DFT results

[r²SCAN+rVV10] InGa2N3 [Cm]: volume = 12.6 Å^3/atom
[DFT (PBEsol)] monoclinic GeO2Sr2Te2 [C2/m, #12]: volume = 22.6 Å^3/atom
[r2SCAN meta-GGA] cubic Cu6IO8Sc [Fm-3m, #225]: volume = 11.8 Å^3/atom
[r2SCAN meta-GGA] CsGa3 [I-4m2]: volume = 26.0 Å^3/atom [measured: volume 26.96 Å³/atom (diffraction)]
[r²SCAN+rVV10] hexagonal barium telluride [P63/mmc, #194]: volume = 42.9 Å^3/atom [measured: BaTe (Fm-3m): volume 42.62 Å³/atom (diffraction)]
[r2SCAN meta-GGA] tetragonal intermetallic Dy3Al2 [P42/mnm, #136]: volume = 25.6 Å^3/atom
[r2SCAN meta-GGA] tetragonal intermetallic Ni15RhZn4 [P4/mmm, #123]: volume = 11.1 Å^3/atom
[DFT (PBEsol)] hexagonal As3B2Ga [P63mc, #186], biaxially strained by +0.5% in the (0001) plane: volume = 16.5 Å^3/atom
[MS-PBEl] Ta3In [Pm-3n]: volume = 18.4 Å^3/atom
[r2SCAN meta-GGA] hexagonal La3BeInS7 (lanthanum beryllium indium sulfide) [P63, #173]: volume = 23.3 Å^3/atom
[DFT (PBEsol)] trigonal C6Cu3FeN6 [P-31m, #162], biaxially strained by -1.5% in the (11-20) plane (remark: doubtful): volume = 16.4 Å^3/atom
[r2SCAN meta-GGA] monoclinic intermetallic CuAu3Al2 [C2/m, #12]: volume = 15.9 Å^3/atom